DFT results

formula	space group	system	method	remark	result	experimental value
BaMgTe2O7	Ama2, no. 40	-	r2SCAN	signs depend on the cell's orientation	Pockels coefficient r23 1.58 pm/V; Pockels coefficient r13 1.55 pm/V; Pockels coefficient r33 1.32 pm/V; Pockels coefficient r51 0.94 pm/V; Pockels coefficient r42 0.54 pm/V	-
stannite CuZn2GaSe4	I-42m	-	HSE06	-	computed E_gap 1.76 eV	-
W4RuRhAg2	Pmma	2 + 2 superlattice	r2SCAN	-	density 15.61 g/cm^3; average nearest-neighbor distance ⟨d_NN⟩ 2.714 angstrom; lattice parameter a 5.477 angstrom; b-axis length 4.094 angstrom; unit-cell edge length c 10.96 angstrom; mean interatomic distance between ruthenium and its 12 nearest neighbouring atoms 2.786 angstrom	-
Rb2CaH4	I4/mmm, no. 139	holes in the valence band	HSE06 with spin–orbit coupling	-	Seebeck coefficient S at T = 600 K and doping concentration 1e+18 cm⁻³ 775 uV/K; Seebeck coefficient S at T = 600 K and doping concentration 1e+19 cm⁻³ 576 uV/K; Seebeck coefficient S at T = 600 K and doping concentration 1e+20 cm⁻³ 378 uV/K; Seebeck coefficient S at T = 600 K and doping concentration 1e+21 cm⁻³ 182 uV/K	-
C6H10Cl2Cu2N2O2	C2/c	-	HSE06	-	computed E_g (direct) 4.28 eV; bandgap calculated with spin–orbit coupling (SOC) 4.24 eV	-
TiMnFePt	F-43m, no. 216	-	r2SCAN	doubtful	computed E_gap 0.00 eV	-
Fe3NiAl4	P4/mmm, no. 123	-	r2SCAN	-	11 component of the elastic stiffness tensor in Voigt notation 302 GPa; 12 component of the elastic stiffness tensor in Voigt notation 20.3 GPa; 13 component of the elastic stiffness tensor in Voigt notation 114 GPa; 33 component of the elastic stiffness tensor in Voigt notation 188 GPa; 44 component of the elastic stiffness tensor in Voigt notation 109 GPa; 66 component of the elastic stiffness tensor in Voigt notation 52.9 GPa	-
K4IrO4	C2/m, no. 12	-	r2SCAN	-	atomisation energy per atom including spin-orbit effects 3.75 eV/atom	-
CdTiO3	Pna21	-	r2SCAN	-	modulus of rigidity (G) 80.6 GPa; Young's modulus E 209 GPa; Poisson ratio 0.29; density 6.27 g/cm^3; modulus of hydrostatic compression 166 GPa; A_U 0.16	CdTiO3 (orthorhombic, Pnma): density 6.5 g/cm³ (298 K); CdTiO3 (perovskite, Pnma): shear modulus 98 GPa (isotropic aggregate), bulk modulus 212 GPa (adiabatic aggregate value)
CaZrO3	Pbam, no. 55	-	r2SCAN	-	electron density-of-states effective mass 0.90 m0; effective density of states in the conduction band at 300 K 2.1e+19 cm⁻³; gap to the next-higher conduction band 0.15 eV; hole effective mass 2.7 m0; hole DOS effective mass 3.8 m0; N_v at 300 K 1.9e+20 cm⁻³	-
I4/mcm CuAl2(110) on I4/mmm SnF4(001)	-	-	r2SCAN+rVV10 with HSE06 band edges	this method failed a lab check: a barrier's change between two metals on one substrate	barrier height Φ_Bn 0.16 eV; barrier height Φ_Bp 5.38 eV	-
rock-salt MgTe	-	-	r2SCAN	doubtful: two programs disagree under PBEsol	cell volume per atom 26.3 Å³/atom	MgTe (P63mc): volume 33.00 Å³/atom (diffraction)
Sr3V2O8	R-3c, no. 167	-	r2SCAN	-	density 4.47 g/cm^3; energy above the lowest-energy combination of other phases -36 meV atom⁻¹; E_coh 6.01 eV/atom	-
Y2AgZnAs2O2	P-4m2, no. 115	-	r2SCAN	-	PDOS(E_F) of yttrium 4d orbitals per eV per atom of Y 0.057; PDOS(E_F) of silver 4d orbitals per eV per atom of Ag 0.12; PDOS(E_F) of zinc 3d orbitals per eV per atom of Zn 0.014; PDOS(E_F) of arsenic 4s orbitals per eV per atom of As 0.010; PDOS(E_F) of arsenic 4p orbitals per eV per atom of As 0.53; PDOS(E_F) of oxygen 2p orbitals per eV per atom of O 0.019	-
LiAgIn2S4	I-42m, no. 121	-	HSE06	-	computed E_gap 2.13 eV	-
Al4PtNi	Cmmm, no. 65	-	r2SCAN	-	lowest optical phonon frequency at Γ (imaginary shown as negative) 92.90 cm^-1	-
tetragonal Sr2FeMoO6(100)	I4/m, no. 87	8.3 Å thick layer	PBEsol	-	surface energy σ 1.11 J m-2	-
Cd2P2Se6	R-3, no. 148	-	r2SCAN and r2SCAN+rVV10	-	ε_s 11.9	-
Al2O3	C2/m	electrons	HSE06 with spin–orbit coupling	-	Seebeck coefficient S at T = 600 K and doping concentration 1e+18 cm⁻³ -463 uV/K; Seebeck coefficient S at T = 600 K and doping concentration 1e+19 cm⁻³ -269 uV/K; Seebeck coefficient S at T = 600 K and doping concentration 1e+20 cm⁻³ -102 uV/K	-
FePd12Sn3(112)	P4/mmm, no. 123	-	r2SCAN	-	surface energy σ 1.48 J m-2	-
BGO (Bi4Ge3O12)	-	germanium vacancy	r2SCAN with HSE06 band edges	-	number of unpaired electrons per defect of charge +3 1; number of unpaired electrons per defect of charge +1 1; number of unpaired electrons per defect of charge 0 0.00; number of unpaired electrons per defect of charge -1 1; number of unpaired electrons per defect of charge -2 0.00	-
Sc5ZrN4	Cm, no. 8	-	r2SCAN	-	computed E_gap 0.00 eV	-
Sc6SbAs2P3	C2/m, no. 12	-	r2SCAN	-	11 component of the elastic stiffness tensor in Voigt notation 196 GPa; 12 component of the elastic stiffness tensor in Voigt notation 39.8 GPa; 13 component of the elastic stiffness tensor in Voigt notation 40.8 GPa; 22 component of the elastic stiffness tensor in Voigt notation 164 GPa; 23 component of the elastic stiffness tensor in Voigt notation 72.4 GPa; 33 component of the elastic stiffness tensor in Voigt notation 165 GPa	-
PtS6Cl2	P-1, no. 2	-	r2SCAN+rVV10	-	computed E_g (direct) 1.76 eV; bandgap calculated with spin–orbit coupling (SOC) 1.68 eV	-